Simulation summary

1. triclinic silver copper oxide (AgCu$_2$O$_4$) in No. 2, P-1 order with 67% unlike pairs: PBEsol cell volume per atom 12.6 Å³ per atom
2. Sc2InSi in P21/m: r²SCAN cell volume per atom 21.2 Å³ per atom
3. orthorhombic Cs$_4$TeI$_2$ in No. 65: r²SCAN cell volume per atom 70.7 Å³ per atom
4. trigonal Ga$_2$Al$_4$As$_3$Bi$_3$ in No. 156: PET-OMat-S (machine-learned potential) cell volume per atom 28.5 Å³ per atom
5. trigonal nickel protactinium oxide (NiPa$_2$O$_6$) in No. 150: r2SCAN+U cell volume per atom 13.4 Å³ per atom
6. NdVO4 in I41/amd: B3LYP cell volume per atom 14.8 Å³ per atom; vs experiment: volume 14.39 Å³/atom (diffraction)
7. rhombohedral cesium thallium cadmium bromide (Cs$_3$Tl$_3$CdBr$_8$) in No. 166: r2SCAN+rVV10 cell volume per atom 42.0 Å³ per atom
8. monoclinic ordered Mg$_{0.5}$Zn$_{0.5}$O in No. 12, -1% uniaxial strain along [010]: PBEsol cell volume per atom 9.5 Å³ per atom
9. rhombohedral palladium rhodium telluride (Pd$_3$RhTe$_6$) in No. 146: r²SCAN cell volume per atom 24.5 Å³ per atom
10. tetragonal La-Sc-Al compound LaSc$_4$Al$_5$ in No. 123: r²SCAN cell volume per atom 20.7 Å³ per atom
11. monoclinic lithium copper sulfide (Li$_5$CuS$_3$) in No. 15: r²SCAN cell volume per atom 14.9 Å³ per atom
12. Ti2Sn3S10 in P-3m1: rVV10 cell volume per atom 22.1 Å³ per atom
13. β-MoSi2 in P6222, +3% uniaxial strain along [0001]: r²SCAN cell volume per atom 13.5 Å³ per atom; vs experiment: unstrained MoSi2 (I4/mmm): volume 13.42 Å³/atom (diffraction)
14. orthorhombic Y-Ru-Sn compound Y$_2$Ru$_2$Sn in No. 71: r²SCAN cell volume per atom 21.5 Å³ per atom
15. hexagonal Co-Ni compound Co$_3$Ni in No. 194: r²SCAN cell volume per atom 10.6 Å³ per atom
16. MoFe4Au in F-43m, +2% biaxial strain in the (001) plane: MACE-MPA-0 (machine-learned potential) cell volume per atom 13.1 Å³ per atom
17. orthorhombic Nb-Mg-Ag compound Nb$_6$Mg$_3$Ag in No. 38: PET-OMat-S (machine-learned potential) cell volume per atom 19.2 Å³ per atom
18. rhombohedral Cu$_3$VS$_3$Se in No. 160, +0.75% uniaxial strain along [11-20]: r2SCAN+SOC cell volume per atom 20.0 Å³ per atom
19. (NO)(AsF6) in Pa-3: r2SCAN+rVV10 cell volume per atom 12.4 Å³ per atom
20. hexagonal Sr-La-In compound SrLaIn in No. 194: r²SCAN cell volume per atom 34.7 Å³ per atom
21. trigonal Ba$_2$Fe$_{11}$Ge$_2$O$_{22}$ in No. 164: r2SCAN+U cell volume per atom 11.5 Å³ per atom
22. monoclinic RbLiI$_2$O$_6$ in No. 6: SevenNet-l3i5 (machine-learned potential) cell volume per atom 20.6 Å³ per atom
23. orthorhombic Ti-Nb-Mo-Cu compound Ti$_6$NbMoCu$_4$ in No. 47, 1 + 1 superlattice: r²SCAN cell volume per atom 15.1 Å³ per atom
24. Cu2InScO4 in C2/m: r²SCAN cell volume per atom 13.3 Å³ per atom